## Fr3 Te3 Ti1 (C2/m)
r2SCAN+rVV10 results
net magnetic moment: 0.00 μB per atom

## Ca3 In1 Sn3 (C2/m)
r2SCAN results
remark: elastically unstable
elastic constant (C11): 69.8 GPa
elastic constant (C12): 31.4 GPa
elastic constant (C13): 20.0 GPa
elastic constant (C22): 67.7 GPa
elastic constant (C23): 28.2 GPa
elastic constant (C33): 80.8 GPa

## C22H20CuN4O6 (P-1)
r2SCAN+rVV10 results
electron mass (at 6° from [1−10]): 5.5 m_e

## InAlP2 (I-42d), electrons
r2SCAN+SOC results
Seebeck coefficient at 300 K (doping 1e+18 per cm³): -398 μV/K
Seebeck coefficient at 300 K (doping 1e+19 per cm³): -212 μV/K
Seebeck coefficient at 300 K (doping 1e+20 per cm³): -106 μV/K
Seebeck coefficient at 300 K (doping 1e+21 per cm³): -38 μV/K

## Hf1 Mn4 Mo1 (F-43m)
r2SCAN results
formation energy: -0.01 eV per atom

## Au2In2Sb (P3m1)
PBEsol results
volume: 23.8 Å³ per atom

## wadsleyite (Mg2SiO4)
r2SCAN results
energy above hull: 38 meV/atom
cohesive energy: 5.82 eV/atom
density: 3.47 g/cm³
experimental value: density = 3.47 g/cm³ (wadsleyite)

## Li1 Nb3 O8 (C2/c)
r2SCAN results
volume: 11.5 Å³ per atom
experimental value: Li1 Nb3 O8 (P21/c): volume = 11.39 Å³/atom (diffraction)

## Ag4 Ca5 Cu1 (P4/mmm)
r2SCAN results
interband ε2 (3 eV): 4.5
interband ε2 (5 eV): 2.7

## melt-quenched amorphous Si0.51La0.3Zr0.19O1.02N0.55
r2SCAN+rVV10 results
remark: a learned potential made the glass
electronic dielectric constant: 4.10
static dielectric constant: 16.7

## pyrite-type GeN2 (Pa-3)
r2SCAN shifted to the HSE06 gap results
refractive index at long wavelengths: 2.46
electronic permittivity: 6.03
refractive index at 589 nm: 2.52
Abbe number: 33
onset of direct absorption at 1 per μm: 4.41 eV
theoretical onset above band gap: 0.55 eV

## Ni1 Pt2 Zn1 (Cmmm)
HSE12s results
remark: doubtful: the cell isn't fully relaxed
lowest optical phonon at the zone centre (negative if imaginary): 65.35 cm⁻¹

## Ag1 Ga1 Se4 Zn2 (I-42m), +2.4% uniaxial strain along [110]
r2SCAN+D4 results
theoretical smallest direct gap: 1.263 eV

## Al1 Ga1 Mg1 Se2 Te2 (P1)
r2SCAN+rVV10 shifted to the HSE06 gap results
theoretical onset above band gap: 0.17 eV
onset of direct absorption at 10 per μm: 3.10 eV
direct absorption at 589 nm: 0.00 per μm
efficiency of an ideal solar cell 0.5 μm thick by direct absorption: 6.9 %

## Lu2O2S (P-3m1)
HSEsol results
theoretical band gap: 4.13 eV
experimental value: band gap = 4.48 eV (powder, diffuse reflectance)

## Ca1 Ga2 Se4 (Cccm)
r2SCAN+rVV10 results
distance to the next valence band: 0.00 eV